ScAu<sub>2</sub>Zn (Fm-3m) / r²SCAN / atomic volume 17.4 Å^3/atom
CsCl-type PdIn / PBEsol / atomic volume 17.1 Å^3/atom
Hf<sub>2</sub>PS<sub>2</sub> (P6<sub>3</sub>/mmc) / r2SCAN+rVV10 / atomic volume 20.8 Å^3/atom
wurtzite zinc telluride (P6<sub>3</sub>mc) / PET-OMat-S (machine-learned potential) / atomic volume 29.6 Å^3/atom; vs experiment: volume 27.59 Å³/atom (diffraction)
Ca<sub>2</sub>ScTe<sub>3</sub> (P6<sub>3</sub>/mcm) / PBE / atomic volume 30.3 Å^3/atom
KCdP<sub>7</sub> (R3) / r²SCAN / atomic volume 27.2 Å^3/atom
Lu<sub>3</sub>Y<sub>2</sub>AgAu<sub>4</sub> (R-3m) / r²SCAN / atomic volume 22.2 Å^3/atom
scandium tantalate (I-4m2) / SevenNet-l3i5 (machine-learned potential) / atomic volume 13.5 Å^3/atom
Ac<sub>2</sub>Br<sub>3</sub>ClF<sub>2</sub> (P3m1) / r2SCAN+rVV10 / atomic volume 27.9 Å^3/atom
LuRh3B2 (P6/mmm), no spin / r2SCAN+rVV10 / atomic volume 12.8 Å^3/atom
cesium silver antimony bromide double perovskite / PBEsol / atomic volume 34.0 Å^3/atom
Mn<sub>4</sub>Pt (C2/m) / r²SCAN / atomic volume 14.6 Å^3/atom
Li<sub>2</sub>MnSe<sub>2</sub> (Ibam) / r2SCAN+rVV10 / atomic volume 21.4 Å^3/atom
TiGe (P6<sub>3</sub>/mmc) / PBEsol / atomic volume 20.8 Å^3/atom
KPtPb (P2<sub>1</sub>3) / r²SCAN / atomic volume 32.6 Å^3/atom
B1 calcium oxide, at 8 GPa / PBEsol / atomic volume 12.8 Å^3/atom; vs experiment: CaO (Fm-3m) at ambient pressure: volume 13.97 Å³/atom (293 K, diffraction)